Calculated properties

According to r2SCAN, monoclinic BaLa5In6 (#10) has an elastic tensor component C44 of 34.9 GPa, an elastic tensor component C55 of 10.0 GPa, an elastic tensor component C66 of 35.3 GPa, an elastic tensor component C15 of 0.9 GPa, an elastic tensor component C25 of 1.5 GPa and an elastic tensor component C35 of -10.3 GPa.
At the RPBE level, HoCoO3 (Pnma) shows an average volume per atom of 10.7 Å3/atom. Experiment gives it a volume of 10.27 Å³/atom (diffraction).